When TiMo5Al2 (space group P-4m2) is calculated with vdW-DF2, the cell volume per atom is 16.3 Å3/atom.
When Li5MnPt6 (space group Immm, No. 71) (moments aligned ferromagnetically) is calculated with HSE, the computed electronic band gap is 0.00 eV.
We ran r²SCAN on Sc2Ir5GeSi2 (space group P4/mbm, No. 127) and found that its ⟨V_Bader⟩(Sc) is 9.9 Å^3, its ⟨V_Bader⟩(Ir) is 20.4 Å^3, its ⟨V_Bader⟩(Ge) is 13.5 Å^3 and its ⟨V_Bader⟩(Si) is 8.2 Å^3.
When LiSr3Be3(BO3)3F4 (space group R3m, No. 160) (at T = 300 K) is calculated with r²SCAN, the lattice thermal conductivity κL of an individual 100 nm crystallite along the a axis is 1.7 W m⁻¹ K⁻¹, the κL along b in a single 100 nm grain is 1.7 W m⁻¹ K⁻¹ and the single-grain lattice thermal conductivity κl (c axis, 100 nm grain) is 1.4 W m⁻¹ K⁻¹.
We ran a dielectric-dependent hybrid + spin-orbit coupling on a β-Ga2O3/β-Al0.75In0.5Ga0.75O3 heterostructure (substrate: β-Ga2O3(−201)) (remark: this method failed a lab check: barrier for holes) and found that its VBO (β-Ga2O3 − β-Al0.75In0.5Ga0.75O3) is -0.261 eV.
We ran DFT-LDA on the (010) facet of V7Ru8Ga7 (space group Cmmm, No. 65) and found that its work function Φ is 3.52 eV.
We ran r2SCAN with HSE06 band edges on Lu on an AlN(000-1) substrate (remark: this method failed its lab check) and found that its electron injection barrier is 1.60 eV and its hole injection barrier is 4.01 eV.
When Ni5Ag3 (space group Fmmm) (-1.2% uniaxial strain along [100]) is calculated with GGA-PBEsol, the net spin moment is 0.25 μB per atom.
When molybdenum trioxide (space group P6_3/m, No. 176) (at T = 300 K) is calculated with r²SCAN, the median free path ℓ of the phonons that carry heat is 23 nm, the median speed of heat-carrying phonons is 2.7 km s⁻¹ and the median lifetime of the phonons responsible for heat conduction is 8.1 ps.
We ran r²SCAN on Cs2BaZnF6 (space group Fm-3m, No. 225) and found that its energy above hull (E_hull) is 38 meV per atom, its atomisation energy per atom is 4.22 eV atom⁻¹ and its calculated density is 5.01 g/cm^3.
We ran PET-OMat-S (machine-learned potential) on Ru4Pt3 (space group Imm2, No. 44) and found that its VRH shear modulus G is 142.9 GPa, its VRH-averaged elastic modulus E is 364.2 GPa, its ν_VRH is 0.274, its aggregate compressional wave velocity VP is 5.334 km s⁻¹, its speed of sound (shear waves, polycrystal) is 2.974 km s⁻¹ and its Debye temperature (elastic) is 404.1 K.
We ran r²SCAN on Ca2Ag2Ge (space group C2/m, No. 12) and found that its ⟨V_Bader⟩(Ca) is 15.4 Å^3, its ⟨V_Bader⟩(Ag) is 31.0 Å^3 and its ⟨V_Bader⟩(Ge) is 27.6 Å^3.
When Y3NiZn (space group Fmmm, No. 69) is calculated with r²SCAN, the PDOS(EF) of yttrium 4d orbitals per eV per atom of Y is 0.94, the PDOS(EF) of nickel 3d orbitals per eV per atom of Ni is 0.40 and the PDOS(EF) of zinc 3d orbitals per eV per atom of Zn is 0.017.
When a neutral C interstitial in TiNbGaC (space group P-6m2) (32-atom cell, from the pure elements) is calculated with optB88-vdW (remark: doubtful: it includes the strain energy of another functional's geometry), the ΔEf is 2.51 eV.
We ran GGA-PBEsol on Cs5AuO2Se (space group P4/mmm, No. 123) and found that its cell volume per atom is 36.1 Å3/atom.
We ran PET-OMAD-S (machine-learned potential) on BaCu2O2 (space group I41/amd) (+1.5% biaxial strain in the (110) plane) and found that its cell volume per atom is 16.3 Å3/atom. Experimentally, unstrained BaCu2O2 (I41/amd) has a volume of 16.48 Å³/atom (diffraction).